First-principles data

Compound & Space group & Case & Method & Result & expt. \\
\hline
CsSn2Br5 & I4/mcm & - & r²SCAN+rVV10 with independent particles and HSE06's gap & independent-particle electronic dielectric constant 4.74; Vd 11.8; polarization-dependent absorption edge shift 0.78 eV; photovoltaic efficiency limit for an absorber thickness of 500 nm 2.1 %; absorption coefficient at 589 nm 0.00 per μm & - \\
Li2HgSiTe4 & I-42m, tetragonal & gap: HSE06, wavelength: 2000, thickness: 500 & r²SCAN+rVV10 with independent particles and HSE06's gap & independent-particle electronic dielectric constant 7.57 & - \\
KCoO2 & I-42d, tetragonal & gap: own, wavelength: 589, thickness: 500 & r²SCAN+U with independent particles and r²SCAN+U's gap & independent-particle electronic dielectric constant 4.90 & - \\
Sn2Ta2O7 & I41md & - & r²SCAN with independent particles and HSE06's gap & independent-particle electronic dielectric constant 5.82; polarization-dependent absorption edge shift 0.01 eV; photovoltaic efficiency limit for an absorber thickness of 500 nm 7.4 %; absorption coefficient at 589 nm 0.00 per μm & - \\
spinel Lu2CdSe4 & - & gap: HSE06, wavelength: 589, thickness: 500 & r²SCAN+rVV10 with independent particles and HSE06's gap & independent-particle electronic dielectric constant 6.40 & - \\
SnSe & Cmc21, orthorhombic & - & r²SCAN+rVV10 with independent particles and HSE06's gap & independent-particle electronic dielectric constant 15.23; polarization-dependent absorption edge shift 0.24 eV; photovoltaic efficiency limit for an absorber thickness of 30 nm 12.7 %; absorption coefficient at 589 nm 28.15 per μm & SnSe (Pnma): electronic permittivity 18 (single crystal, along b, 295 K, far-infrared reflectance) \\
SbTeI & Pnma, orthorhombic & - & r²SCAN+rVV10 with independent particles and HSE06's gap & independent-particle electronic dielectric constant 12.03; polarization-dependent absorption edge shift 0.23 eV; photovoltaic efficiency limit for an absorber thickness of 500 nm 23.9 %; absorption coefficient at 589 nm 12.86 per μm & - \\
Cd2WS4Cl2 & C222, orthorhombic & - & r²SCAN+rVV10 with independent particles and HSE06's gap & independent-particle electronic dielectric constant 5.24; polarization-dependent absorption edge shift 0.60 eV; photovoltaic efficiency limit for an absorber thickness of 500 nm 9.9 %; absorption coefficient at 589 nm 0.00 per μm & - \\
Na2CuAs & Cmcm, orthorhombic & gap: HSE06, wavelength: 589, thickness: 500 & r²SCAN+rVV10 with independent particles and HSE06's gap & independent-particle electronic dielectric constant 9.06 & - \\
Ca2ZnN2 & I4/mmm, tetragonal & - & r²SCAN with independent particles and HSE06's gap & independent-particle electronic dielectric constant 5.63; polarization-dependent absorption edge shift 0.04 eV; photovoltaic efficiency limit for an absorber thickness of 500 nm 6.9 %; absorption coefficient at 589 nm 0.03 per μm & - \\
GaBr2O4(ClO2) & P1 & gap: HSE06, wavelength: 589, thickness: 500 & r²SCAN with independent particles and HSE06's gap & independent-particle electronic dielectric constant 3.06 & - \\
NaAs & P21/c & - & an independent-particle absorption spectrum (r²SCAN, shifted to HSE06's gap) & independent-particle electronic dielectric constant 8.72; static birefringence Δn (IPA) 0.385; index of refraction n(λ → ∞) at the independent-particle level 2.95; polarization-dependent absorption edge shift 0.32 eV; calculated offset of the absorption edge above Eg 0.07 eV & - \\